Simulation summary

BHHf (R-3m, #166) by PET-MAD, harmonic (on a structure that the potential relaxed and DFT didn't) -> upper-to-lower edge frequency ratio of the lowest phonon band gap (machine-learning potential, 1 if no gap) 2.16, MLIP zero-point energy E_ZPE 119.6 meV/atom, MLIP vibrational entropy S_vib at 298 K 42.3 J/(mol K), harmonic phonon heat capacity at 298 K calculated with a machine-learned potential 39.9 J/(mol K)
Ge3HoPd4 (P4/mmm, #123) by a learned potential, quasi-harmonic to first order, at constant pressure, on a structure that the potential relaxed and DFT didn't -> constant-pressure heat capacity at room temperature from a machine-learning potential 195.2 J/(mol K)
fcc lanthanum metal (La) by DFT (PBEsol) (remark: doubtful) -> mean linear expansion coefficient α at room temperature 3.356 ×10⁻⁶ K⁻¹, mean Gruneisen parameter ⟨γ⟩ (300 K) 0.204, entropy S at T = 298.15 K 59.06 J/(mol K) [experiment: La (Mg type): standard entropy = 13.6 cal/(mol K) (298 K); La (P63/mmc): Grüneisen parameter = 1 (approximate); La (α, P63/mmc): linear thermal expansion coefficient = 4.9 10⁻⁶/K (298 K)]
Fr2Ac3SbPo4 (R-3m) by r²SCAN+rVV10, harmonic -> band-edge frequency ratio f_upper/f_lower of the first phononic bandgap calculated with r2SCAN (1 if no gap exists) 1, zero-point vibrational energy (ZPVE) from the r2SCAN meta-GGA 12.3 meV/atom, r2SCAN vibrational entropy at 298 K 559 J/(mol K)
calcium dichloride (CaCl2) (I4/m, #87) by r²SCAN, harmonic -> band-edge frequency ratio f_upper/f_lower of the first phononic bandgap calculated with r2SCAN (1 if no gap exists) 1, zero-point vibrational energy (ZPVE) from the r2SCAN meta-GGA 29.7 meV/atom, r2SCAN vibrational entropy at 298 K 107.4 J/(mol K), harmonic heat capacity CV at 298 K (r2SCAN) 70.5 J/(mol K) [experiment: CaCl2 (Pnnm): standard entropy = 104.6 J/(mol K), heat capacity = 72.9 J/(mol K) (single crystal, 298 K)]
cubic Laves phase MgZn2 by PBEsol, harmonic, at constant volume -> harmonic Cv(298 K) from PBEsol 71.1 J/(mol K) [experiment: MgZn2 (P63/mmc): heat capacity = 75 J/(mol K) (290 to 373 K)]
zinc-blende beryllium selenide (BeSe) (F-43m, #216) by PBEsol, quasi-harmonic to first order, at constant pressure -> Cp at room temperature (PBEsol) 39.8 J/(mol K)
Sc4Ni3PdSb4 (P-43m) by DFT (PBEsol) -> mean linear expansion coefficient α at room temperature 9.755 ×10⁻⁶ K⁻¹, mean Gruneisen parameter ⟨γ⟩ (300 K) 1.630, heat capacity at constant pressure (300 K) 284.0 J/(mol K), entropy S at T = 298.15 K 371.0 J/(mol K)
B2Be2Nb (I4/mmm, #139) by r²SCAN, harmonic -> band-edge frequency ratio f_upper/f_lower of the first phononic bandgap calculated with r2SCAN (1 if no gap exists) 1.52, zero-point vibrational energy (ZPVE) from the r2SCAN meta-GGA 90.1 meV/atom, r2SCAN vibrational entropy at 298 K 57.0 J/(mol K)
2H-aluminium nitride (AlN) by DFT (PBEsol) -> mean linear expansion coefficient α at room temperature 2.928 ×10⁻⁶ K⁻¹, mean Gruneisen parameter ⟨γ⟩ (300 K) 0.732, heat capacity at constant pressure (300 K) 30.60 J/(mol K), entropy S at T = 298.15 K 20.82 J/(mol K) [experiment: linear thermal expansion coefficient = 4.2 10⁻⁶/K (293 to 473 K), heat capacity = 30 J/(mol K) (298 K), standard entropy = 20.2 J/(mol K) (298.15 K, evaluated compilation)]
CsLa2CuTeS3 (Cmcm) by PBEsol, quasi-harmonic to first order, at constant pressure, with the electrons' part, if any -> Cp at room temperature (PBEsol) 195.2 J/(mol K)
CdSe3Zn2 (I-4m2, #119) by PET-OMAD-S (machine-learned potential) -> wavenumber of the lowest-lying optical phonon at the Brillouin zone centre (negative if imaginary) 48.31 cm⁻¹, mean linear expansion coefficient α at room temperature 7.517 ×10⁻⁶ K⁻¹, mean Gruneisen parameter ⟨γ⟩ (300 K) 0.795, heat capacity at constant pressure (300 K) 143.70 J/(mol K), entropy S at T = 298.15 K 232.62 J/(mol K)
TaN (P63/mmc) by PET-OMAD-S (machine-learned potential) -> wavenumber of the lowest-lying optical phonon at the Brillouin zone centre (negative if imaginary) 134.2 cm⁻¹, mean linear expansion coefficient α at room temperature 4.899 ×10⁻⁶ K⁻¹, CTE perpendicular to c at room temperature 9.878 ×10⁻⁶ K⁻¹, αc at room temperature -5.060 ×10⁻⁶ K⁻¹, mean Gruneisen parameter ⟨γ⟩ (300 K) 1.555, heat capacity at constant pressure (300 K) 38.22 J/(mol K) [experiment: TaN (hcp): linear thermal expansion coefficient = 3.6 10⁻⁶/K; TaN (phase not stated): linear thermal expansion coefficient = 3.6 10⁻⁶/K (294 to 977 K, approximate), heat capacity = 41 J/(mol K)]
U2W (P6/mmm) by PET-OMat, harmonic (on a structure that the potential relaxed and DFT didn't) -> upper-to-lower edge frequency ratio of the lowest phonon band gap (machine-learning potential, 1 if no gap) 1, MLIP zero-point energy E_ZPE 20.5 meV/atom, MLIP vibrational entropy S_vib at 298 K 126.9 J/(mol K), harmonic phonon heat capacity at 298 K calculated with a machine-learned potential 72.9 J/(mol K)
I12MnZr6 (R-3, #148) by PBEsol, quasi-harmonic to first order, at constant pressure, with the electrons' part, if any -> Cp at room temperature (PBEsol) 469 J/(mol K)
HfNb3C4 (Pm-3m) by DFT (PBEsol) -> mean linear expansion coefficient α at room temperature 5.416 ×10⁻⁶ K⁻¹, mean Gruneisen parameter ⟨γ⟩ (300 K) 1.811, heat capacity at constant pressure (300 K) 149.76 J/(mol K), entropy S at T = 298.15 K 139.68 J/(mol K)
AuCu3-type LaPd3 by DFT (PBEsol) -> wavenumber of the lowest-lying optical phonon at the Brillouin zone centre (negative if imaginary) 103.0 cm⁻¹, mean linear expansion coefficient α at room temperature 13.15 ×10⁻⁶ K⁻¹, mean Gruneisen parameter ⟨γ⟩ (300 K) 2.275, heat capacity at constant pressure (300 K) 100.56 J/(mol K), entropy S at T = 298.15 K 164.60 J/(mol K)
Br3Li2Pr (R3m, #160) by PBEsol, quasi-harmonic to first order, at constant pressure -> Cp at room temperature (PBEsol) 151.8 J/(mol K)
P2Pd2Tb (I4/mmm, #139) by a learned potential, quasi-harmonic to first order, at constant pressure, on a structure that the potential relaxed and DFT didn't -> constant-pressure heat capacity at room temperature from a machine-learning potential 119.5 J/(mol K)
Li2MnNiO4 (P2/c, #13) by harmonic phonons (r²SCAN+U, with PBEsol+U's Born charges) -> high-to-low edge ratio of the lowest vibrational band gap in r2SCAN with a Hubbard U correction (1 if no gap exists) 1, r2SCAN+U ZPE 71.5 meV/atom, lattice vibrational entropy at 298 K from r²SCAN+U harmonic phonons 121.6 J/(mol K), phonon heat capacity at 298 K in the harmonic approximation (r2SCAN+U) 148.8 J/(mol K)
Lu3TaO4N2 (P1) by PBEsol, quasi-harmonic to first order, at constant pressure, with the electrons' part, if any -> Cp at room temperature (PBEsol) 198 J/(mol K)
WC-type tantalum monocarbide (TaC) (P-6m2, #187) by PET-OMAD-S (machine-learned potential) -> entropy S at T = 298.15 K 43.46 J/(mol K) [experiment: TaC (Fm-3m): standard entropy = 10.11 cal/(mol K) (298 K)]
defect chalcopyrite Al2HgS4 by DFT (PBEsol) -> mean linear expansion coefficient α at room temperature 7.774 ×10⁻⁶ K⁻¹, mean Gruneisen parameter ⟨γ⟩ (300 K) 0.585, heat capacity at constant pressure (300 K) 152.25 J/(mol K), entropy S at T = 298.15 K 202.58 J/(mol K)
As3Cd2KMg2 (P-4m2, #115), element: K by PET-MAD, harmonic (on a structure that the potential relaxed and DFT didn't) -> upper-to-lower edge frequency ratio of the lowest phonon band gap (machine-learning potential, 1 if no gap) 1.08, MLIP zero-point energy E_ZPE 26.0 meV/atom, MLIP vibrational entropy S_vib at 298 K 313.6 J/(mol K), harmonic phonon heat capacity at 298 K calculated with a machine-learned potential 190.4 J/(mol K), K phonon band center (MLIP) 73 cm⁻¹
Cu6P2Se (I4/mmm) by PBEsol, quasi-harmonic to first order, at constant pressure, with the electrons' part, if any -> Cp at room temperature (PBEsol) 219.6 J/(mol K)
orthorhombic antiperovskite Ca3NP by a learned potential, harmonic, on a structure that the potential relaxed and DFT didn't -> upper-to-lower edge frequency ratio of the lowest phonon band gap (machine-learning potential, 1 if no gap) 1.02, MLIP zero-point energy E_ZPE 44.1 meV/atom, MLIP vibrational entropy S_vib at 298 K 131.5 J/(mol K)
B1 calcia (CaO) by DFT (PBE) -> mean linear expansion coefficient α at room temperature 12.83 ×10⁻⁶ K⁻¹, mean Gruneisen parameter ⟨γ⟩ (300 K) 1.623, heat capacity at constant pressure (300 K) 43.42 J/(mol K), entropy S at T = 298.15 K 41.72 J/(mol K) [experiment: linear thermal expansion coefficient = 13.8 10⁻⁶/K (rock salt), Grüneisen parameter = 1.27, heat capacity = 42 J/(mol K) (single crystal, 298 K), standard entropy = 40 J/(mol K) (cubic)]
O15Te3W2 (R-3c, #167), element: Te by a learned potential, harmonic, on a structure that the potential relaxed and DFT didn't -> upper-to-lower edge frequency ratio of the lowest phonon band gap (machine-learning potential, 1 if no gap) 1.18, MLIP zero-point energy E_ZPE 78.6 meV/atom, MLIP vibrational entropy S_vib at 298 K 326 J/(mol K), Te phonon band center (MLIP) 264 cm⁻¹, MLIP-predicted per-axis RMS thermal displacement of Te atoms at 298 K 0.051 angstrom
ordered CaMo0.5W0.5O4 (I-4, #82) by PET-OMAD-S (machine-learned potential) -> mean linear expansion coefficient α at room temperature 13.15 ×10⁻⁶ K⁻¹, mean Gruneisen parameter ⟨γ⟩ (300 K) 1.298, heat capacity at constant pressure (300 K) 115.80 J/(mol K), entropy S at T = 298.15 K 127.98 J/(mol K)
Al4SbAs3 (P-43m) by PET-OMAD-S (machine-learned potential) -> mean linear expansion coefficient α at room temperature 3.503 ×10⁻⁶ K⁻¹, mean Gruneisen parameter ⟨γ⟩ (300 K) 0.428, heat capacity at constant pressure (300 K) 178.96 J/(mol K), entropy S at T = 298.15 K 235.44 J/(mol K)
BaSiN2 (Cmce) by PBEsol, quasi-harmonic to first order, at constant pressure, with the electrons' part, if any -> Cp at room temperature (PBEsol) 71.6 J/(mol K)
ordered In0.5Ga0.5P (P3m1, #156) by DFT (PBEsol) -> wavenumber of the lowest-lying optical phonon at the Brillouin zone centre (negative if imaginary) 60.08 cm⁻¹, mean linear expansion coefficient α at room temperature 4.621 ×10⁻⁶ K⁻¹, CTE perpendicular to c at room temperature 4.819 ×10⁻⁶ K⁻¹, αc at room temperature 4.226 ×10⁻⁶ K⁻¹, mean Gruneisen parameter ⟨γ⟩ (300 K) 0.618, heat capacity at constant pressure (300 K) 44.70 J/(mol K)